crystal; space group; system; functional; remark; result; experimental value
Cu3P; P-3m1; -; r2SCAN; -; "plasma frequency 2.96 eV; root mean square (RMS) electron velocity on the Fermi surface 6.05 ×10⁵ m/s; resistivity–mean free path product (ρλ) 37.8 ×10⁻¹⁶ Ω m²; lowest Drude plasma frequency 2.47 eV; largest principal plasma frequency 3.17 eV; best-axis ρλ 32.9 ×10⁻¹⁶ Ω m²"; -
GaAl2P3; Cc; neutral Ga monovacancy, Ga-rich conditions; r2SCAN; -; "unrelaxed defect formation energy 4.98 eV; change in total magnetic moment 3 Bohr magnetons"; -
Mg2NF; I4_1/amd; N-on-F antisite defect; r2SCAN with HSE06 band edges; -; "zero-phonon transition energy for hole capture by the q = -2 defect 2.12 eV; Franck–Condon shift for hole capture at charge -2 0.86 eV; avg. phonon energy (h⁺ capture at q = -2) 45 meV; lower limit of the Huang-Rhys parameter for hole capture at q = -2 19.3; crossing-point barrier for nonradiative multiphonon hole capture by the center in charge state -2 0.46 eV; vertical emission energy for radiative hole capture by the -2 state 1.26 eV"; -
orthorhombic perovskite CaZrO3; -; -; vdW-DF-cx; -; formation enthalpy -3.46 eV atom⁻¹; formation enthalpy = -1776 kJ/mol, or -3.682 eV/atom (powder, 298.15 K, hydrofluoric acid solution calorimetry)
CuBS2; P21; -; HSE06; -; "calculated minimum direct band gap 2.236 eV; direction-averaged hole mass m_h (harmonic mean) 1.539 m₀"; CuBS2 (I-42d): optical gap = 3.61 eV (at an unstated temperature, by diffuse reflectance, on a powder)
CeAgTeS; R-3m; -; r2SCAN+rVV10; -; "Ag 4d PDOS per atom integrated over occupied states 9.9; DOS-weighted average of E − E_VBM over occupied Ag 4d states -4.69 eV; Ce 5d PDOS per atom integrated over occupied states 1.8; Ce 4f PDOS per atom integrated over occupied states 1.2; DOS-weighted average of E − E_VBM over occupied Ce 4f states -0.52 eV; Te 5s PDOS per atom integrated over occupied states 1.7"; -
LiPdF6; R-3; -; r2SCAN; -; "L* value 31; a* coordinate in CIELAB color space 10; CIE 1976 b* coordinate -13; C*_ab 16"; -
K2AgNbS4; Fddd; -; r2SCAN+rVV10; -; "V_zz at the Nb nucleus -1.61 ×10²¹ V/m²; asymmetry parameter of the electric field gradient at Nb 0.66; abs(C_Q) for Nb 12.5 MHz; frequency of the uppermost Nb NQR line 2.01 MHz; V_zz at the S nucleus 4.79 ×10²¹ V/m²; asymmetry parameter of the electric field gradient at S 0.38"; -
spinel Co3Se4; -; -; r2SCAN; -; "average QTAIM charge of Co 0.63 e; average QTAIM charge of Se -0.47 e"; -
LiZnPS4; I-4; -; r2SCAN; -; "average on-site harmonic force constant for lithium 46 N/m; average on-site harmonic force constant for zinc 107 N/m; average on-site harmonic force constant for phosphorus 375 N/m; average on-site harmonic force constant for sulfur 162 N/m"; -
NbSi2 (0001)/cubic GeTe (111); -; -; r2SCAN+rVV10; this method failed a lab check: work of separation; work of separation 1.53 J/m^2; -
NaLiHg2Cl6; R-3; -; r2SCAN+rVV10; -; splitting of the top two valence bands 0.00 eV; -
TiRh5Zn2; I4/mmm; -; r2SCAN; -; "G 102 GPa; E-modulus 265 GPa; Poisson ratio 0.30; density ρ 10.5 g/cm³; modulus of hydrostatic compression 219 GPa; A^U 0.86"; -
Ca2Au2Bi; Cmmm; -; r2SCAN+rVV10; -; "abs(C_Q) for Bi 605 MHz; frequency of the uppermost Bi NQR line 99.7 MHz"; -
α-FeSi2 on a ZnS (110) substrate; -; -; r2SCAN; -; interface energy per unit area 1.86 J/m^2; -
HfZrCTe; P63mc; -; r2SCAN; -; "plasma frequency 3.39 eV; root mean square (RMS) electron velocity on the Fermi surface 6.50 ×10⁵ m/s; resistivity–mean free path product (ρλ) 28.5 ×10⁻¹⁶ Ω m²; lowest Drude plasma frequency 3.03 eV; largest principal plasma frequency 3.56 eV; best-axis ρλ 25.2 ×10⁻¹⁶ Ω m²"; -
Pt4AlSi3; Pm; -; r2SCAN; -; "density of states at the Fermi level with spin-orbit coupling 0.20 per eV per atom; atomisation energy per atom including spin-orbit effects 5.55 eV atom⁻¹"; -
LiF (100)/AgScSe2 (0001); -; -; r2SCAN+rVV10; -; "work of separation 0.39 J/m^2; shortest distance across the interface 2.41 Å; interfacial dipole -0.65 eV"; -
Ti2NiOsSb2; I-42d; -; r2SCAN; -; "hull distance 0.0 meV per atom; cohesive energy 5.15 eV atom⁻¹; density ρ 8.88 g/cm³; ΔE_f with SOC -0.604 eV atom⁻¹"; -
ZnAlSbTe; Pmn2_1; -; r2SCAN+rVV10; -; volume 28.7 Å³ per atom; -
Mg2P2Se6; C2/m; -; HSE06; -; "calculated direct gap E_g^dir 2.90 eV; bandgap calculated with spin–orbit coupling (SOC) 2.88 eV"; -
CsBeAsO4; Pna2_1; -; r2SCAN; -; "band gap pressure coefficient 64.8 meV/GPa; calculated hydrostatic deformation potential of the gap (dE_g/dlnV) -3.55 eV; calculated logarithmic volume derivative of the minimum direct bandgap -3.55 eV; modulus of hydrostatic compression 54.8 GPa"; -
rock-salt SnAs; Fm-3m; (As_Sn + Sn_As) defect complex, charge: 0; r2SCAN; -; defect formation energy E_form of a closely spaced antisite pair 1.09 eV; -
Zr2Pd2LiAg; Amm2; -; MACE-MPA-0 (machine-learned potential); -; lowest ω_opt(Γ) (< 0 if imaginary) -29.47 cm⁻¹; -